Simulation summary

Formula; Symmetry; System; Theory; Remark; Result; expt.
Si(111)–Er3Si5 interface, with Te segregated at the interface; -; -; r2SCAN; -; interface energy 0.73 J/m²; -
tetragonal BiMnIrO6; P4_2nm; temp. 300 K; r2SCAN+U; "metallic, and in good metals electrons carry most of the heat; the lattice part leaves out scattering by electrons, so may be too high"; "lattice thermal conductivity within one 100 nm grain (a) 3.1 W/(m K); lattice thermal conductivity within one 100 nm grain (b) 3.1 W/(m K); lattice thermal conductivity within one 100 nm grain (c) 2.1 W/(m K)"; -
hexagonal ZrPdCuAl; P6_3mc; -; r2SCAN; metallic, and in good metals electrons carry most of the heat; "bulk over shear modulus 2.45; longitudinal sound speed 5.53 km/s; transverse sound speed 2.84 km/s; mean sound speed 3.18 km/s; Debye temperature 374 K; minimum lattice thermal conductivity 0.97 W/(m K)"; -
hexagonal Ca5Si7; P-62m; -; r2SCAN; -; "colour CIELAB (L*) 68; colour CIELAB (a*) 0.00; colour CIELAB (b*) -6; colour CIELAB (C*) 6"; -
triclinic C19H15ClN2O; P-1; -; r2SCAN+rVV10; -; "nearest neighbours (H–N) 1.01 Å; nearest neighbours (H–O) 1.05 Å; nearest neighbours (C–H) 1.08 Å; nearest neighbours (C–N) 1.30 Å; nearest neighbours (C–O) 1.34 Å; nearest neighbours (C–C) 1.38 Å"; -
MnAl2O4 spinel; -; -; r2SCAN+U; -; "highest mode slope 4.6 cm-1/GPa; highest mode Gruneisen parameter 1.17; least Gruneisen parameter of modes from 50 cm-1 0.04; bulk modulus 199 GPa"; bulk modulus = 200 GPa (single crystal, Brillouin scattering)
V2Ni8Rh; C2/m; -; r2SCAN; -; bulk modulus 230 GPa; -
monoclinic LiNpClF4; C2/m; -; r2SCAN; -; "electron mass (along a) 10 m_e; electron mass (along b) 17 m_e"; -
hexagonal Y3Pd5Ag; P6_3/mcm; -; r2SCAN; -; energy of formation -0.8 eV/atom; -
Rb2PdAsP; P21/m; +2.4% biaxial strain in the (001) plane; PBEsol; without LO-TO splitting; top optical phonon 400 cm-1; -
monoclinic MgB12C2; C2/c; -; r2SCAN; -; "electron density of states mass 0.45 m_e; effective density of conduction states at 300 K 7.6e+18 per cm³; distance to the next conduction band 0.37 eV; hole mass 0.66 m_e; hole density of states mass 2.0 m_e; effective density of valence states at 300 K 7e+19 per cm³"; -
monoclinic Sb2Te3; C2/m; -; r2SCAN + spin-orbit coupling; The undoped crystal's own electrons and holes change the coefficient by 10 μV/K or more up to 10¹⁹ per cm³ at 600 K and up to 10²⁰ at 900 K, and the second set's often at heavier doping and lower temperature too. Those values, of which some even have their sign reversed, hang on the gap, and on giving electrons and holes the same relaxation time. r2SCAN usually makes a gap too narrow. HSE06 gives these bands a gap of 0.38 eV; "undoped conductivity over relaxation time (300 K) 0.019 ×10¹⁸ per Ω m s; undoped conductivity over relaxation time (600 K) 0.62 ×10¹⁸ per Ω m s; undoped conductivity over relaxation time (900 K) 2.5 ×10¹⁸ per Ω m s"; -
RbHgCl3; C2/m; -; r2SCAN+rVV10 shifted to the HSE06 gap; -; "refractive index at 589 nm (at 33° from c) 1.73; refractive index at 589 nm (along b) 1.80; refractive index at 589 nm (at 31° from a) 1.88"; -
InAs1−xPx (x = 0.8125)/InxGa1−xSb (x = 0.5625) heterostructure, coherently strained to (110)-oriented Al0.25Ga0.75Sb; -; -; HSE06 + spin-orbit coupling; -; "electron barrier from the first layer into the second 0.663 eV; theoretical first layer's gap 0.632 eV"; -
Re6Se7I4; R3c; Se vacancy, site 18b at 0.07 0.37 0.17; r2SCAN+rVV10 with HSE06 band edges; -; "zero phonon line (hole capture at charge -1) 2.14 eV; relaxation energy (hole capture at charge -1) 0.06 eV; emission peak if radiative (hole capture at charge -1) 2.08 eV; emission width at 300 K (hole capture at charge -1) 0.13 eV"; -
Ba2Rh5Si4; Fmmm; -; r2SCAN; -; resistivity times mean free path along worst axis 37.2 ×10⁻¹⁶ Ω m²; -
monoclinic Lu(NO3)(OH)2; P2_1; -; r2SCAN+rVV10; -; "field gradient Vzz (Lu) -9.39 ×10²¹ V/m²; field gradient's asymmetry (Lu) 0.80; quadrupole coupling size (Lu) 792 MHz; highest NQR line (Lu) 158 MHz; field gradient Vzz (N) -0.96 ×10²¹ V/m²; field gradient's asymmetry (N) 0.77"; -
SrCu6P2; P4/mmm; -; r2SCAN; metallic, and in good metals electrons carry most of the heat; "bulk over shear modulus 2.41; longitudinal sound speed 4.47 km/s; transverse sound speed 2.31 km/s; mean sound speed 2.59 km/s; Debye temperature 311 K; minimum lattice thermal conductivity 0.83 W/(m K)"; -
tetragonal Ta2CrIr; P4/mmm; at a pressure of 4 GPa; HSEsol; -; lowest optical phonon at the zone centre (negative if imaginary) 116.1 cm⁻¹; -
rhombohedral BaSiO3; R-3m; uniaxially strained by -1.5% along [1-100]; PBEsol; -; theoretical smallest direct gap 4.006 eV; -
Ti3Tc2Al; P-3m1; -; r2SCAN; -; volume 15 Å³/atom; -
hexagonal Nb4AlC2P; P-6m2; -; r2SCAN; -; bulk modulus 197 GPa; -
CoInCrS3; P21/m; -; r2SCAN; -; "mean Bader charge (Co) 0.70 e; mean Bader charge (In) 0.74 e; mean Bader charge (Cr) 1.37 e; mean Bader charge (S) -0.94 e"; -
orthorhombic Sr2Pd3; Cmce; -; r2SCAN; -; volume 23 Å³/atom; -